First-principles data

Task: estimate the HSE06@PBE result for As1 In2 P1 (#156) (-1% isotropic strain within the (0001) plane).
Answer: calculated minimum direct energy gap 0.704 eV

Q: What does DFT-r2SCAN give for alpha-NbPt3?
A: The mass density is 18.00 g cm⁻³, the energy relative to the most stable decomposition products is -87 meV atom⁻¹, the atomisation energy per atom is 6.59 eV per atom and the density of states at the Fermi energy is 0.56 per eV per atom.

Q: What does DFT-r2SCAN give for In1 Pd4 Tb3 (#123) (remark: 4f moments left out)?
A: The magnetic moment is 0.0 μB/atom.

Q: What does r²SCAN+rVV10 give for Cr2 Ni1 S4 (#12)?
A: The volume is 16 A^3/atom.

Task: estimate the DFT-r2SCAN result for Cr1 H3 O6 Te1 (#146).
Answer: bulk modulus K 88 GPa

Q: What does PET-OMat-S (machine-learned potential) give for Al1 Ga1 N2 (#156) (-2.4% isotropic strain within the (0001) plane)?
A: The E_strain is 18.39 meV atom⁻¹ and the direction-averaged in-plane stress σip (positive for tension) is -11.37 GPa.

Q: What does DFT-r2SCAN give for CaRhF6 (R-3)?
A: The volume is 15 A^3/atom.

Task: estimate the r²SCAN+rVV10 result for chromium sulfide bromide (#59).
Answer: average electron effective mass 0.67 m_0

Task: estimate the the Wannier-Mott model (on r²SCAN's masses and permittivity) result for B1 barium sulfide.
Answer: Wannier-Mott exciton radius 8.3 angstrom and Wannier-Mott exciton binding energy 0.196 eV

Q: What does DFT-r2SCAN give for B1 Cl1 Li4 N2 (#166)?
A: The volume is 13 A^3/atom.

Task: estimate the DFT-PBEsol result for Hf1 Ru3 (#221).
Answer: mass density 13.49 g cm⁻³, average nearest-neighbour interatomic distance 2.757 angstrom, lattice parameter a 3.899 angstrom and average Ru-site bond length (12 nearest neighbors) 2.757 angstrom

Task: estimate the DFT-HSE06 result for Na1 Rh1 Se2 (#164).
Answer: calculated smallest direct gap 1.80 eV

Q: What does DFT-PBEsol give for CsCl-type TiOs (constrained to the TiMo lattice)?
A: The average nearest-neighbour interatomic distance is 2.706 angstrom and the average Os-site bond length (8 nearest neighbors) is 2.706 angstrom.

Q: What does DFT (LDA) give for Al1 Ga1 In2 N4 (#111)?
A: The formation enthalpy is -0.6 eV per atom.

Task: estimate the vdW-DF-cx result for Cl1 Nb1 S1 (#216).
Answer: mass density 4.42 g cm⁻³ and density of states at the Fermi energy 0.729 per eV per atom

Task: estimate the r²SCAN, quasi-harmonic to first order result for LiNi2Ga3 (P-3m1).
Answer: average linear CTE at 300 K (r2SCAN) 19.1 ppm/K, mode-averaged Grüneisen parameter at 300 K calculated with the r²SCAN functional 2.26 and isochoric temperature derivative of pressure at 300 K from r2SCAN 6.99 MPa/K

Q: What does r²SCAN+rVV10 give for O2 Rb1 Sb1 (#15)?
A: The magnetic moment is 0.0 μB/atom.

Task: estimate the CHGNet 0.3.0 (machine-learned potential) result for Pt1 Si1 Ti1 (#216) (+1% [001] uniaxial strain).
Answer: E_strain -0.018 meV atom⁻¹ and applied uniaxial stress (σ > 0 for tension) -0.044 GPa

Q: What does DFT-PBE give for Mg3 Nb6 O11 (#164)?
A: The G-modulus is 88 GPa and the E is 226 GPa.

Q: What does DFT-r2SCAN give for Heusler TiPd2Al (Fm-3m) (remark: doubtful: it includes the strain energy of another functional's geometry)?
A: The formation enthalpy is -0.8 eV per atom.

Q: What does r²SCAN+U give for Na3 O8 V3 (#164)?
A: The mass density is 3.29 g cm⁻³.

Q: What does r²SCAN+rVV10 give for boehmite (aluminum oxyhydroxide) (#36)?
A: The exfoliation energy is 59.1 meV/Å², the single-layer E_vac − E_VBM (E_vac − EF for a metal) is 5.91 eV, the total magnetic moment per area of an isolated single layer is 0 μB per nm², the calculated difference between the minimum direct gap and the fundamental band gap of the freestanding monolayer is 0.00 eV and the calculated band gap increase from bulk to freestanding monolayer is -1.17 eV.

Q: What does DFT-r2SCAN give for O substituting for N in TiMoN2 (P-6m2) (1 in 18)?
A: The density of states N(E) averaged over approximately EF ± 0.4 eV is 0.281 states/eV per atom.

Q: What does DFT-r2SCAN give for Ba2Cd(BO3)2 (C2/m)?
A: The G-modulus is 36 GPa and the E is 95 GPa.

Task: estimate the AM05 result for Ba2CuO2Cl (R-3m).
Answer: volume 25 A^3/atom
In experiments on Ba2CuO2Cl (R-3m), the volume is 24.99 Å³/atom (diffraction).

Q: What does an optimally tuned hybrid (PBE-based) give for strontium azide (#97)?
A: The tuned amount of Fock exchange in the short range is 40.2 % and the spread of the WF selected for tuning is 2.49 Å².

Task: estimate the DFT-PBEsol result for cubic antiperovskite MgCNi3.
Answer: lattice parameter a 3.772 angstrom, mass density 6.571 g cm⁻³, average nearest-neighbour interatomic distance 2.042 angstrom, shortest Mg–neighbor distance in the first coordination shell 2.667 angstrom and distance from magnesium to the furthest atom in its first coordination sphere 2.667 angstrom
Experiment gives it a = 3.812 Å (powder).

Task: estimate the DFT-r2SCAN result for Fe1 Se2 Zr6 (#189).
Answer: formation enthalpy -0.7 eV per atom

Task: estimate the DFT-HSE06 result for half-Heusler HfCoBi (#216).
Answer: calculated smallest direct gap 1.94 eV

Q: What does PET-OMAD-S (machine-learned potential) give for Pb2 S2 Se1 Sn1 (#164)?
A: The Voigt–Reuss–Hill shear modulus is 25.02 GPa, the Young's modulus (Voigt–Reuss–Hill average) is 64.91 GPa, the stiffness matrix element C11 is 85.43 GPa, the stiffness matrix element C12 is 29.70 GPa, the stiffness matrix element C13 is 44.92 GPa and the stiffness matrix element C33 is 70.02 GPa.

Q: What does r²SCAN+U give for Co1 Cs3 Ni1 O5 (#1)?
A: The max. atomic moment is 2.85 μB, the saturation magnetization is 0.05 T and the ferromagnetic stabilization energy relative to the lowest competing magnetic order is -133 meV per magnetic atom.

Q: What does DFT-PBE give for S1 Sb4 Se1 Te4 (#1)?
A: The calculated max. energy gap near EF is 0.376 eV and the calculated ε(lowest unoccupied) − ε(highest occupied) is 0.376 eV.